Simulation summary

Q: What does r2SCAN+U give for monoclinic TlPb2CeBr8 (P2/m, No. 10)?
A: The volume per atom is 38.5 A^3/atom.

Q: What does r2SCAN with HSE06 band edges give for the crystalline Cr3Hf–a-ZrO2 interface, interfacial oxygen 7 nm⁻² (remark: a learned potential made the glass; doubtful)?
A: The hole Schottky barrier is 4.294 eV.

Task: estimate the r²SCAN result for Sc6Ni5 (Immm).
Answer: lightness (L*) 68, redness (a*) 3, CIELAB b* 0.00 and C* (CIELAB color) 3

Q: What does GGA-PBEsol give for rhombohedral NdHgPO (R-3m, No. 166)?
A: The ΔEf is -1.61 eV/atom.

Task: estimate the r2SCAN+rVV10 with HSE06 band edges result for F-43m ZnTe(110) on Pm-3m BaSnO3(110), fit 4.
Answer: valence band offset (ZnTe relative to BaSnO3) 2.07 eV and conduction band offset (ZnTe relative to BaSnO3) 1.52 eV

Task: estimate the r2SCAN+rVV10 result for monoclinic CrSnS3 (P21/m, No. 11).
Answer: ΔEf -0.71 eV/atom

Q: What does HSE06 give for monoclinic Y3PTe2 (C2/m, No. 12)?
A: The theoretical energy band gap is 0.00 eV.

Q: What does HSE06+D3 give for B3 magnesium telluride?
A: The ΔEf is -0.97 eV/atom.
In experiments on MgTe (wurtzite (B4), P63mc), the formation enthalpy is -208 kJ/mol (298 K).

Task: estimate the HSE06 result for Gd on Y's site in amorphous Y2O3 (remark: this method failed its lab check; a learned potential made the glass).
Answer: std. dev. of the +1/0 charge transition level (above VBM, over sites) 0.21 eV

Task: estimate the BEEF-vdW result for monoclinic Au2ZnSnS3Te (Cm, No. 8) (same cell size and shape as Au2CdSnS3Te).
Answer: average DOS within approximately ±0.2 eV of the Fermi level 0.317 states/eV per atom

Task: estimate the HSE06 result for trigonal TlTbCdCl6 (P-31c, No. 163) (remark: 4f levels left out).
Answer: theoretical minimum direct band gap 4.65 eV, theoretical band gap including spin-orbit coupling 4.61 eV and theoretical minimum direct band gap with spin-orbit coupling 4.61 eV

Task: estimate the r2SCAN+rVV10 and r2SCAN result for orthorhombic Ba2MgSb2 (Cmc21, No. 36).
Answer: centre of the most intense infrared absorption band 234 cm-1, intensity of the strongest IR band 225 km/mol, total infrared intensity 1115 km/mol and highest polar LO phonon frequency 249 cm-1

Task: estimate the GGA-PBEsol result for triclinic cobalt(II) orthovanadate (P-1, No. 2).
Answer: G_Hill 32.87 GPa, Hill Young's modulus EH 87.02 GPa, largest local spin magnetic moment μ_spin 2.360 Bohr magnetons, Poisson's ratio (Voigt–Reuss–Hill average) 0.324, aggregate compressional wave velocity VP 5.299 km/s and polycrystalline shear wave velocity 2.706 km/s

Q: What does HSE06 give for an Al-for-Si substitution (Al(Si)) in beta-trisilicon tetranitride (remark: further charges may be stable)?
A: The ZPL (e⁻ capture at q = 0) is 5.12 eV, the E_rel (e⁻ capture at q = 0) is 0.84 eV, the ⟨ħω⟩ (e⁻ capture, initial q = 0) is 89 meV, the lower bound to the Huang-Rhys S factor for electron capture at a centre in charge state 0 is 9.5, the classical electron capture barrier for charge state 0 is 5.46 eV and the vertical emission energy for radiative electron capture by the 0 state is 4.28 eV.

Task: estimate the r2SCAN+rVV10 result for a-Se-Sb-As-Ge (13 at.% Sb, 6 at.% As and 6 at.% Ge, balance Se) (remark: a learned potential made the glass; its conductivities tend to be high).
Answer: 300 K min. thermal conductivity (Cahill-Pohl) 0.25 W/mK, high-temperature minimum thermal conductivity (Cahill model) 0.25 W/mK, longitudinal acoustic velocity 2.12 km/s and transverse acoustic velocity 1.13 km/s

Task: estimate the r2SCAN shifted to the HSE06 gap result for cubic Ba6PuO8 (Fm-3m, No. 225).
Answer: direct absorption onset at α = 10 μm⁻¹ 5.86 eV, coefficient of direct absorption for 589 nm light 0.00 per μm and photovoltaic efficiency limit of a 0.5 μm film from direct optical transitions 1.0 %

Q: What does r²SCAN give for monoclinic Sc6GaAs2S3 (C2/m, No. 12)?
A: The interband contribution to ε2 at 3 eV is 7.8 and the interband contribution to ε2 at 5 eV is 7.3.

Q: What does HSE06 give for an Al-for-Be substitution (Al(Be)) in chalcopyrite beryllium silicon nitride?
A: The E(0/+1) - E_VBM is 4.80 eV and the E_CBM - E(0/+1) is 0.07 eV.

Q: What does r²SCAN give for monoclinic Sr2FeRh2 (C2/c, No. 15)?
A: The principal component of the electric field gradient at the strontium site is 7.33 ×10²¹ V/m², the (Vxx − Vyy)/Vzz at the Sr site is 0.81, the abs(CQ) for Sr is 54.0 MHz, the highest ν_NQR(Sr) is 8.51 MHz, the principal component of the electric field gradient at the iron site is 4.93 ×10²¹ V/m² and the (Vxx − Vyy)/Vzz at the Fe site is 1.

Q: What does r2SCAN+U give for CsMoF5 (C2/c)?
A: The convex hull distance ΔE_hull is 0.0 meV atom⁻¹ and the D_calc is 3.98 g/cm3.

Task: estimate the HSE06 result for orthorhombic HfZrCo2Zn (Imm2, No. 44).
Answer: volume per atom 15.4 A^3/atom

Task: estimate the r2SCAN+rVV10 result for ZnSe(100) on ZnAl2O4(100), lattice match 2.
Answer: minimum distance across the interface d_min 1.94 Å and interfacial dipole energy 0.859 eV

Q: What does r²SCAN give for orthorhombic Zr4Ga3Ge (Pmm2, No. 25)?
A: The minimum over directions of the phonon-limited resistivity ρ at 300 K (r2SCAN, with SOC correction if any) is 12.97 uOhm cm.

Task: estimate the r2SCAN+U result for orthorhombic MgMn4O8 (Imm2, No. 44).
Answer: net magnetic moment μ 0.46 μB per atom

Task: estimate the HSE06+D3 result for triclinic K2Mn(SO4)2·2H2O (P-1, No. 2) (remark: D3 may have made this false).
Answer: theoretical minimum direct band gap 6.06 eV

Q: What does mBEEF give for chalcopyrite cadmium silicon diarsenide?
A: The volume per atom is 23.9 A^3/atom.

Task: estimate the r²SCAN result for Chevrel-phase AgMo6Se8.
Answer: principal component of the electric field gradient at the silver site -11.4 ×10²¹ V/m², (Vxx − Vyy)/Vzz at the Ag site 0.00, principal component of the electric field gradient at the molybdenum site 2.50 ×10²¹ V/m², (Vxx − Vyy)/Vzz at the Mo site 0.23, abs(CQ) for Mo 1.33 MHz and highest ν_NQR(Mo) 0.395 MHz

Task: estimate the dielectric-dependent PBE0 result for an a-Y0.7Ge0.3O1.65 gate dielectric on GaN (remark: a learned potential made the glass).
Answer: theoretical gate dielectric bandgap 5.888 eV

Q: What does GGA-PBEsol give for hexagonal magnesium monosulfide (P63mc, No. 186)?
A: The volume per atom is 22.5 A^3/atom.
In the lab, MgS (Fm-3m) shows a volume of 17.61 Å³/atom (diffraction).

Q: What does r2SCAN + spin-orbit coupling give for cubic disilver chromate (Fd-3m, No. 227) (remark: The undoped crystal's own electrons and holes change the coefficient by 10 μV/K or more up to 10¹⁸ per cm³ at 900 K, and the second set's often at heavier doping and lower temperature too. Those values hang on the gap, and on giving electrons and holes the same relaxation time. r2SCAN usually makes a gap too narrow. HSE06 gives these bands a gap of 2.42 eV)?
A: The thermoelectric power of the undoped crystal at 900 K is 19 uV/K.

Q: What does r2SCAN+rVV10 give for NiSi2(111) on LuTaO4(010)?
A: The minimum distance across the interface d_min is 1.77 Å and the interfacial dipole energy is 1.16 eV.

Q: What does r²SCAN give for an orthorhombic Fe4Ir3Al(001) slab (Immm, No. 71) (slab: large)?
A: The adsorption energy E_ads of O at the r2SCAN level is -0.19 eV.